{"compound": "Ba2P2S6", "space_group": "#14", "method": "HSE06", "atomic volume [Å³ per atom]": 27, "expt.": "volume = 25.44 Å³/atom (diffraction)"}
{"compound": "Li2TlBiCl6", "space_group": "R-3", "system": "Mg substituting for Li, 1 in 6", "method": "GGA-PBEsol", "substitution energy E_sub [eV]": 0.9}